| Formula | Symmetry | Case | observed | Theory | Remark | Result |
|---|---|---|---|---|---|---|
| Au2Sr3 | No. 148 | neutral Sr vacancy, site 3a at 0 0 0, Sr-rich | - | r2SCAN | - | defect formation energy without geometry optimisation 1.41 eV |
| Be2Te3Zn | No. 9 | - | - | DD-RSH-CAM with spin-orbit coupling | - | computed bandgap energy 2.7 eV |
| double perovskite O6RuSr2Tm | - | - | - | r2SCAN | - | total magnetic moment without the 4f contribution 0.00 μB per formula unit |
| Sr2CrSbO6 | Fm-3m | - | - | r2SCAN+SOC | - | magnetocrystalline anisotropy energy per unit volume -0.011 MJ/m³; magnetocrystalline anisotropy (MCA) -0.0083 meV per magnetic atom |
| ThSe3 bilayer | - | - | - | r2SCAN+rVV10 | this method failed a lab check: work of separation | separation energy per unit area 0.278 J/m^2 |
| dolomite calcium magnesium carbonate | - | - | volume 10.67 Å³/atom (297 K, diffraction) | AM05 | - | volume 11 Å3/atom |
| B2 CoFe | - | +4.5% biaxial strain in the (110) plane, other dimensions held | - | PBEsol+DMFT | - | largest persistent d-electron local moment in the paramagnet 2.490 μB; max. instantaneous d moment 2.730 μB |
| MoNb2Ti3(010) slab | No. 12 | - | - | r2SCAN | - | electron work function 4.5 eV |